Within r2SCAN meta-GGA, tetragonal Hg$_2$Rb (No. 141) is found to have a calculated density of 7.23 g cm⁻³, an energy above the convex hull of competing phases of 31 meV/atom, a cohesive energy of 0.82 eV atom⁻¹ and an electronic DOS g(E$_F$) of 0.51 per eV per atom. In experiments on Hg2Rb (KHg2 type, Imma), the density is 8.06 g/cm³.

monoclinic AlLa$_2$SiH$_3$ (No. 6) was studied in phonons alone in PBEsol, at 300 K, where its electron MFP at room temperature equals 17.7 nm.

Within PBE+D3(BJ), tetragonal CuCaO$_2$ (No. 123) (+1% biaxial strain in the (100) plane) (remark: doubtful) is found to have a mean in-plane stress σ$_∥$ (positive = tensile) of 2.134 GPa.

orthorhombic Si$_3$GeSn$_2$(100) (No. 44) (6.2 Å film, hydrogen-capped) was studied in revPBE (remark: doubtful: it includes the strain energy of another functional's geometry), where its surface energy γ relative to the bulk crystal and gas-phase H$_2$ equals 0.246 J m⁻².

rhombohedral TiScC$_2$ (No. 166) was studied in DFT (PBE), where its computed energy band gap equals 0.0 eV.

Within DFT (PBEsol), tetragonal RuTaGe (No. 129) is found to have an average volume per atom of 16 Å³ per atom.

hexagonal AuBaH (No. 187) was studied in HSE06 hybrid DFT, where its computed energy band gap equals 2.1 eV.

rhombohedral Al$_4$C$_3$ (No. 166) (+0.8% uniaxial strain along [0001]) was studied in HSE06 hybrid DFT, where its computed energy band gap equals 2.2 eV. Experimentally, unstrained Al4C3 (R-3m) has a band gap of 2.3 eV (single crystal, optical absorption).

Within r2SCAN meta-GGA, GdRh6SnB2 (P4/mmm) is found to have a calculated density of 10.61 g cm⁻³, a cohesive energy of 5.84 eV atom⁻¹ and an electronic DOS g(E$_F$) of 0.49 per eV per atom.

Within r²SCAN, for the best-conducting or the mean polarisation, B2 YZn (Pm-3m) is found to have an energy of the first plasmon for the polarisation of highest conductivity or averaged over polarisations of 12.73 eV.

tetragonal LiKI$_2$ (No. 123) was studied in DFT (PBE) (remark: doubtful: the cell and its end members may not have kept one structure), where its energy of mixing ΔE$_{mix}$ (reference states: KI and LiI, both in space group Fm$\bar{3}$m) equals 104.3 meV/atom.

orthorhombic ZnCu$_2$SiTe$_4$ (No. 38) was studied in r²SCAN+rVV10, where its calculated density equals 5.76 g cm⁻³, its energy above the convex hull of competing phases equals 64 meV/atom, its cohesive energy equals 3.25 eV atom⁻¹ and its electronic DOS g(E$_F$) equals 0.20 per eV per atom. In experiments on ZnCu2SiTe4 (tetragonal), the density is 5.795 g/cm³ (from X-ray cell).

NiHfTa2O8 (P2) was studied in DFT (PBE), where its calculated density equals 8.55 g cm⁻³, its energy above the convex hull of competing phases equals 38 meV/atom and its cohesive energy equals 6.99 eV atom⁻¹.

the C dopant in Al$_{10}$Ga$_{26}$N$_{36}$ was studied in VASP (HSE06 on PBE+U geometries), where its trap energy E$_T$ − E$_V$ equals 1.162 eV, its activation energy for hole capture equals 0.276 eV, its log10(c$_p$) equals -7.57 cm³/s and its T$_{peak}$ (DLTS) equals 535 K.

AuCu3-type In$_3$Y (-1.5% biaxial strain in the (001) plane) was studied in WC (remark: doubtful), where its mean Fermi velocity ⟨v$_F$⟩ equals 7.084 10⁵ m/s.

Within PBEsol, for the best-conducting or the mean polarisation, monoclinic TiHfCCl$_2$ (No. 11) (wavelength: 633, thickness: 10) is found to have an energy of the first plasmon for the polarisation of highest conductivity or averaged over polarisations of 21.42 eV.

rock-salt ZrC (No. 225) (at 4 GPa) was studied in DFT (PBEsol), where its mean density of states in a window of roughly ±0.2 eV centred on E$_F$ equals 0.152 states/eV per atom, its mean Fermi velocity ⟨v$_F$⟩ equals 5.601 10⁵ m/s, its direction-averaged ω$_p$ equals 3.233 eV and its direction-averaged resistivity scaling figure of merit (ρ$_{0λ}$) equals 30.38 10⁻¹⁶ Ω m².

Within r2SCAN meta-GGA, monoclinic ThB$_2$P$_2$O$_{10}$ (No. 9) is found to have a static dielectric constant ε$_0$ of 7.

LiNbO3-type TiMgO$_3$ was studied in HSE06 hybrid DFT, where its ion-clamped dielectric constant equals 4.34, its lowest Γ-point optical vibrational wavenumber equals 246 cm^-1 and its ω$_{max}$(Γ) with LO–TO splitting equals 851 cm^-1.

ZrSeS (P3m1) was studied in derived from diffusion Monte Carlo on cohesion (with LDA's fixed nodes, against r²SCAN+rVV10), where its downward DMC correction to the cohesive energy equals 0.07 eV atom⁻¹.

Within r2SCAN meta-GGA, cubic BiCs$_2$F$_6$ (No. 225) is found to have a bulk modulus B of 13 GPa.

Within HSE06 hybrid DFT, orthorhombic AlOBr (No. 45) is found to have a computed energy band gap of 4.4 eV.

Within r²SCAN+rVV10, monoclinic NbKB$_2$O$_6$ (No. 8) is found to have an average volume per atom of 14 Å³ per atom.

Within DFT (PBEsol), PdAlSi (F-43m) is found to have a calculated density of 5.57 g cm⁻³ and an electronic DOS g(E$_F$) of 0.33 per eV per atom.